Simulation summary

1. cubic Al4Ni3Co [No. 229]: r2SCAN meta-GGA mean density of states in a window of roughly ±0.4 eV centred on E_F 0.354 states/eV per atom, spin polarisation in the vicinity of the Fermi level -9.95 %, maximum spin magnetic moment on a single atom 1.182 μ_B
2. cubic Ti [No. 225], at 4 GPa: DFT (PBEsol) intrinsic resistivity at 300 K 33.5 uOhm cm; vs observed: Ti (P63/mmc) at ambient pressure: resistivity = 42 μΩ cm (bulk)
3. alpha-PbCsI3 [No. 221]: DFT (PBE) formation energy -1.02 eV/atom; vs observed: PbCsI3 (Pnma): formation enthalpy = -538.9 kJ/mol (solution calorimetry in DMSO)
4. trigonal Hg3SiSe2F6 [No. 164]: r2SCAN+D4 density 7.44 g/cm³, energy above the convex hull of competing phases -124 meV/atom
5. rhombohedral TaAlC2 [No. 166]: DFT (PBEsol) formation energy -0.16 eV/atom
6. rhombohedral WMgLaNaO6 [No. 146]: r2SCAN meta-GGA maximum zone-center phonon frequency without the nonanalytic correction 849 cm-1, position of the strongest Raman peak 849 cm-1, Raman efficiency of the most intense line above 50 cm⁻¹ 301.1 10⁻⁹ per cm and steradian, total Raman scattering efficiency above 50 cm⁻¹ (excluding LO modes) 1005.8 10⁻⁹ per cm and steradian, Raman peak area ratio A_strongest/A_total for non-LO modes above 50 cm⁻¹ 30 %
7. monoclinic CrSrAs2 [No. 11]: DFT (PBE) total magnetic moment per atom 0.00 μB per atom
8. tetragonal Tc2Ti [No. 139]: r2SCAN meta-GGA calculated VBM–CBM gap 0.00 eV